Simulation summary

r2SCAN predicts that Y4Pd3Cu in Pmm2 has a formation energy relative to the convex hull of 1 meV/atom, a crystal binding energy relative to isolated atoms of 4.84 eV per atom, a N(E_F) of 0.64 per eV per atom, a band-structure Sommerfeld coefficient γ_band of 12.00 mJ/(mol K²) and a D_calc of 6.91 g cm⁻³. r2SCAN, quasi-harmonic to first order, at constant pressure, with the electrons' part, if any predicts that BiSc₃Te₂ in Immm has a C_p(300 K) from r2SCAN of 150.6 J/(mol K). r2SCAN+rVV10, harmonic, at constant volume gives Bi₂SbTe₃ in P3̄m1 a r2SCAN harmonic phonon heat capacity at 298 K of 147.0 J/(mol K). r2SCAN gives LiCeU₂Se₄ in P2/m a formation energy relative to the convex hull of 18 meV/atom, a crystal binding energy relative to isolated atoms of 5.00 eV per atom, a N(E_F) of 0.46 per eV per atom, a band-structure Sommerfeld coefficient γ_band of 8.64 mJ/(mol K²), a D_calc of 7.61 g cm⁻³ and an E_form (SOC) of -1.656 eV per atom. In experiments on WB (Cmcm), the superconducting temperature is 2.8 K (by magnetic measurements). In experiments on WB (I41/amd), the Sommerfeld coefficient is 2.12 mJ/(mol K²). Eliashberg theory (on r2SCAN's linear response, with PBEsol's spin-orbit correction) predicts that β-WB in Cmcm has a γ (r2SCAN, with SOC correction if any) of 3.13 mJ/(mol K²), an anisotropic Eliashberg T_c (r2SCAN, with any spin-orbit correction) of 6.7 K, an electron-phonon coupling strength of 0.69, an isotropic Eliashberg T_c of 6.3 K, a relative width of the superconducting gap distribution on the Fermi surface in r2SCAN, with any spin-orbit coupling correction of 47 % and a defect-free London length λ_L calculated with r2SCAN, including the spin-orbit correction if any of 36 nm. r2SCAN gives Ag4SnSb in P4/mmm a formation energy relative to the convex hull of 112 meV/atom, a crystal binding energy relative to isolated atoms of 2.77 eV per atom, a N(E_F) of 0.39 per eV per atom, a band-structure Sommerfeld coefficient γ_band of 5.46 mJ/(mol K²), a D_calc of 9.13 g cm⁻³ and an E_form (SOC) of 0.108 eV per atom. r2SCAN predicts that Ni₄IrCu₃ in P2/c has a formation energy relative to the convex hull of 69 meV/atom, a crystal binding energy relative to isolated atoms of 4.61 eV per atom, a N(E_F) of 0.83 per eV per atom, a band-structure Sommerfeld coefficient γ_band of 15.68 mJ/(mol K²), a D_calc of 11.22 g cm⁻³ and an E_form (SOC) of 0.060 eV per atom. r2SCAN+rVV10 predicts that ordered Mg₀.₂₅Cd₀.₇₅Te in I4̄2m has a phonon contribution to the entropy (T = 50 K) of 19.4 J/(mol K), a phonon contribution to the entropy (T = 100 K) of 41.4 J/(mol K), a phonon contribution to the entropy (T = 200 K) of 71.4 J/(mol K), a phonon contribution to the entropy (T = 298 K) of 90.2 J/(mol K), a phonon contribution to the entropy (T = 600 K) of 124.4 J/(mol K) and a phonon contribution to the entropy (T = 1000 K) of 149.8 J/(mol K). r2SCAN predicts that KPdZrF₇ in Pnna has a phonon contribution to the entropy (T = 50 K) of 29 J/(mol K), a phonon contribution to the entropy (T = 100 K) of 89 J/(mol K), a phonon contribution to the entropy (T = 200 K) of 195 J/(mol K), a phonon contribution to the entropy (T = 298 K) of 275 J/(mol K), a phonon contribution to the entropy (T = 600 K) of 436 J/(mol K) and a phonon contribution to the entropy (T = 1000 K) of 560 J/(mol K). r2SCAN gives PdInSn₃ in C2/m a formation energy relative to the convex hull of 143 meV/atom, a crystal binding energy relative to isolated atoms of 3.38 eV per atom, a N(E_F) of 0.29 per eV per atom, a band-structure Sommerfeld coefficient γ_band of 3.45 mJ/(mol K²), a D_calc of 7.79 g cm⁻³ and an E_form (SOC) of -0.116 eV per atom. r2SCAN predicts that Cs2Al2O(PO4)2 in P-1 has a heat capacity at 50 K and constant volume of 76 J/(mol K), a heat capacity at 100 K and constant volume of 129 J/(mol K), a heat capacity at 200 K and constant volume of 201 J/(mol K), a heat capacity at 298 K and constant volume of 250 J/(mol K), a heat capacity at 600 K and constant volume of 324 J/(mol K) and a heat capacity at 1000 K and constant volume of 354 J/(mol K). r2SCAN+rVV10 gives Ag₂CuAsSe₄ in I4̄ a formation energy relative to the convex hull of 35 meV/atom, a crystal binding energy relative to isolated atoms of 3.15 eV per atom, a N(E_F) of 0.01 per eV per atom, a band-structure Sommerfeld coefficient γ_band of 0.16 mJ/(mol K²) and a D_calc of 5.82 g cm⁻³.